Q: What does r2SCAN give for Mg₄GeS₆ in Cc, #9?
A: The elastic constant (C44) is 21.7 GPa, the elastic constant (C55) is 22.2 GPa, the elastic constant (C66) is 22.1 GPa, the elastic constant (C15) is -3.7 GPa, the elastic constant (C25) is 0.1 GPa and the elastic constant (C35) is 0.5 GPa.

Task: estimate the r²SCAN+rVV10 result for P63/mmc AuSn(10-10) on I4/mmm Sr3Ti2O7(001).
Answer: shortest distance across 2.10 Å and interface dipole 2.64 eV

Q: What does r2SCAN give for VRhSn in F-43m, #216?
A: The mean Bader basin volume (V) is 11.8 Å³, the mean Bader basin volume (Rh) is 21.8 Å³ and the mean Bader basin volume (Sn) is 20.8 Å³.

Q: What does r2SCAN give for Sr₂Ir₃ZnSn₄ in P-4m2, #115?
A: The electrons per atom (filled shells, Sn 5p) is 3.0 and the band centre from the Fermi level (filled shells, Sn 5p) is -3.24 eV.

Task: estimate the r2SCAN result for Sr₂Mg₁₂Au₇ in P-6, #174 (remark: metallic, and in good metals electrons carry most of the heat).
Answer: bulk over shear modulus 3.10, longitudinal sound speed 3.56 km/s, transverse sound speed 1.69 km/s, mean sound speed 1.90 km/s, Debye temperature 203 K and minimum lattice thermal conductivity 0.50 W/(m K)

Q: What does r2SCAN give for the point defect V_O⁰ in Zn₄O₃S in I-42m, #121 (O-rich)?
A: The formation energy is 4.13 eV.

Q: What does r²SCAN+rVV10 give for Sr₂GaSbP in P2₁/m, #11?
A: The band centre from the Fermi level (filled shells, Sb 5p) is -2.78 eV, the electrons per atom (filled shells, P 3p) is 4.5 and the band centre from the Fermi level (filled shells, P 3p) is -2.52 eV.

Q: What does revTPSS give for Sn₃Ge₂ in Cm, #8 (+3.6% shear strain between [100] and [010])?
A: The density of states within about 0.2 eV of the Fermi level is 0.432 states/eV per atom, the energy relative to the unstrained cell is 2.245 meV/atom and the shear stress is 0.807 GPa.

Task: estimate the r2SCAN result for Nd₂MoO₄(SeO₃)₂ in P-1, #2.
Answer: elastic constant (C11) 132 GPa, elastic constant (C12) 48.2 GPa, elastic constant (C13) 58.3 GPa, elastic constant (C22) 114 GPa, elastic constant (C23) 49.1 GPa and elastic constant (C33) 104 GPa

Q: What does r2SCAN give for La2Ir4GaP3 in P-4m2?
A: The mean Bader basin volume (La) is 19.1 Å³, the mean Bader basin volume (Ir) is 19.6 Å³, the mean Bader basin volume (Ga) is 12.0 Å³ and the mean Bader basin volume (P) is 14.9 Å³.

Task: estimate the r2SCAN result for Bi₄IrO₉ in R-3c, #167.
Answer: density 9.99 g/cm³, energy above competing phases 59 meV/atom and cohesive energy 4.08 eV/atom

Experimentally, ZrO2 (fluorite, Fm-3m) has a thermal conductivity of 2.1 W/(m K). Experimentally, ZrO2 (phase not stated) has a thermal conductivity of 2 W/(m K) (typical value).
Task: estimate the r2SCAN result for orthorhombic-I zirconia.
Answer: lattice thermal conductivity along a at 300 K by the Boltzmann equation in r2SCAN 11.76 W/(m K), lattice thermal conductivity along b at 300 K by the Boltzmann equation in r2SCAN 9.39 W/(m K), lattice thermal conductivity along c at 300 K by the Boltzmann equation in r2SCAN 11.46 W/(m K), free path beyond which half of the heat is carried at 300 K by the Boltzmann equation in r2SCAN 46.3 nm, mean lattice thermal conductivity with one isotope of each element at 300 K by the Boltzmann equation in r2SCAN 11.02 W/(m K) and share of the heat-carrying phonons' scattering that is by four-phonon collisions at 300 K by the Boltzmann equation in r2SCAN 2.4 %

Experiment gives unstrained MgWO4 (P2/c) a volume of 11.00 Å³/atom (diffraction).
Task: estimate the PBEsol result for huanzalaite (magnesium tungstate) (+0.5% biaxial strain in the (001) plane).
Answer: volume 11.0 Å³ per atom

Task: estimate the HSE06 result for KNdCdCl₆ in P-31c, #163 (remark: 4f levels left out).
Answer: calculated band gap 5.74 eV

Q: What does r2SCAN give for Mg2NbN3 in C2/c (at 600 K)?
A: The frequency below which heat is carried (50%) is 83 cm-1 and the frequency below which heat is carried (90%) is 252 cm-1.

Q: What does HSE06 give for PbAcAg₂F₈ in P-1, #2?
A: The sizes of the largest moments within atomic spheres (Ag) is 0.34 μB.